First-principles data

Compound; Space group; Case; Theory; Remark; Result; lab value
ErAu4; I4/m, #87; -; PBEsol, harmonic; -; "highest phonon frequency calculated with PBEsol 147 cm-1; PBEsol minimum phonon frequency ω_min (negative if imaginary, otherwise set to 0) 0 cm-1; lowest zone-centre optic phonon wavenumber calculated with PBEsol (negative when imaginary) 79 cm-1; mean vibration frequency ⟨ω⟩ of gold atoms with the PBEsol functional 85 cm-1; one-dimensional root mean square displacement of gold atoms at 298 K (PBEsol) 0.087 Å; one-dimensional root mean square displacement of gold atoms at 0 K (PBEsol) 0.0336 Å"; -
Sc2ZrS4; Cmmm, #65; -; r2SCAN+rVV10; -; "theoretical density 3.74 g/cc; decomposition energy ΔE_d (compound minus competing phases) 26 meV per atom; cohesion energy 5.92 eV/atom; density of states at the Fermi level 0.44 per eV per atom"; -
ordered CuPSe0.5S0.5; P21, #4; -; r2SCAN; -; static ε_r 15; -
nickel hydride; P63/mmc, #194; -; PBEsol, at 300 K with vibrations; -; atomic volume at 300 K with phonon contributions (PBEsol) 6.38 A^3/atom; -
rock salt calcium telluride; -; no spin; r2SCAN; -; atomic volume 32 A^3/atom; CaTe (Fm-3m): volume = 31.93 Å³/atom (diffraction)
KVBr3; P63/mmc, #194; -; r2SCAN+rVV10; -; "theoretical density 3.85 g/cc; cohesion energy 3.62 eV/atom"; -
CsKTeO3; P-3m1, #164; -; r2SCAN; -; "theoretical density 4.25 g/cc; decomposition energy ΔE_d (compound minus competing phases) -3 meV per atom; cohesion energy 3.69 eV/atom"; -
gahnite (zinc aluminate); -; at 12 GPa; PBEsol; without LO-TO splitting; top zone-centre optical mode 808 cm-1; ZnAl2O4 (Fd-3m) at ambient pressure: highest zone-centre phonon = 758 cm⁻¹ (single crystal, Raman)
B33 ZrPt; -; no spin; r2SCAN; -; atomic volume 19 A^3/atom; ZrPt (Pm-3m): volume = 18.13 Å³/atom (diffraction)
HgMn3O6; C2/m; -; r2SCAN+U; -; formation enthalpy -1.6 eV/atom; -
TaVN; P3m1, #156; -; PBEsol; -; "electronic DOS in a window of about ±0.2 eV centered on the Fermi energy 0.459 states/eV per atom; avg. Fermi velocity v_F 4.759 10⁵ m/s; Voigt–Reuss–Hill shear modulus 139.3 GPa; polycrystalline Young's modulus (Hill) 355.9 GPa; elastic tensor component C11 487.2 GPa; elastic tensor component C12 126.0 GPa"; -
BaRuSi; P4/nmm; -; PBE; -; formation enthalpy -0.6 eV/atom; -
ordered Zr0.5Ti0.5N; R3m, #160; -; LDA; -; atomic volume 13 A^3/atom; -
GeAs2S2Te2; Cm, #8; at 4 GPa; WC; doubtful: so small a gap may close between the k-points; theoretical E_gap 0.0 eV; -
Nb2Sb3O8(BO3); P-1, #2; -; r2SCAN; -; atomic volume 14 A^3/atom; -
Ba3Al3SiGe2; R32; As substituting for Si, 1 in 4; rev-vdW-DF2; -; electronic DOS in a window of about ±0.4 eV centered on the Fermi energy 0.480 states/eV per atom; -
RbMgSb; P-6m2, #187; -; HSE06; -; theoretical lowest direct bandgap 1.44 eV; -
PbTaO4; C2/c, #15; -; r2SCAN+rVV10; -; atomic volume 13 A^3/atom; -
aluminum nitride; -; -; PBE0; -; theoretical smallest direct gap 6.274 eV; band gap = 6.28 eV (hexagonal, 0 K)
PbPd4Te3; Imm2; -; r2SCAN; -; "photon-energy span of the hyperbolic band 0.00 eV; CIELAB chroma 7; lightness in CIE L*a*b* colour space 82; a* 0.00; b* value 7; minimum plasma frequency over polarization directions 3.93 eV"; -
Nb2CP; P63/mmc; neutral P-on-C antisite, 32-atom cell; r2SCAN; -; "mean radial shift ⟨Δr⟩ of the defect's first neighbours (negative if inward) 0.165 Å; largest displacement of a host atom 0.168 Å"; -
RbIn4Br5; P4/mmm; -; r2SCAN+rVV10; -; magnetic moment per atom 0.0 Bohr magnetons per atom; -
CuAu-ordered InGaP2; P-4m2; -2% biaxial strain in the (001) plane; HSE06@PBE; -; theoretical smallest direct gap 1.833 eV; unstrained Ga0.5In0.5P (alloy, F-43m): band gap = 1.9 eV (298 K, direct, random alloy (disordered Ga/In))
RbPt4Ge3; P4/mmm, #123; -; r2SCAN; -; formation enthalpy -0.5 eV/atom; -
zinc sulphate; Pnma, #62; -; r2SCAN; -; "theoretical density 3.91 g/cc; decomposition energy ΔE_d (compound minus competing phases) -50 meV per atom; cohesion energy 4.20 eV/atom"; density = 3.8 g/cm³, cohesive energy = 2389 kJ/mol (atomisation enthalpy at 298 K)
Zr2TiC3; I4/mmm; -; PBEsol; -; "electronic DOS in a window of about ±0.2 eV centered on the Fermi energy 0.140 states/eV per atom; Voigt–Reuss–Hill shear modulus 170.5 GPa; polycrystalline Young's modulus (Hill) 413.1 GPa; elastic tensor component C11 464.0 GPa; elastic tensor component C12 143.0 GPa; elastic tensor component C13 106.5 GPa"; -
delafossite silver aluminate; R-3m, #166; -; HSE06; -; theoretical E_gap 2.8 eV; optical gap = 3.6 eV (powder, diffuse reflectance)
Ba2InReO6; Fm-3m, #225; -; r2SCAN; -; magnetic moment per atom 0.2 Bohr magnetons per atom; -
TiNbMo2; C2/m, #12; neutral Ti-on-Mo antisite, 32-atom cell; PBE; -; electronic DOS in a window of about ±0.4 eV centered on the Fermi energy 1.076 states/eV per atom; -
Ti2NbAl5; P4/mmm, #123; -; PET-OMAD-S (machine-learned potential); without LO-TO splitting; top zone-centre optical mode 327 cm-1; -
YRu2P2; I4/mmm, #139; -; PBEsol; -; net transport spin polarization along the majority-spin direction 0.0 %; -
Mn2As2O7; C2; -; PBE; -; theoretical E_gap 0.6 eV; -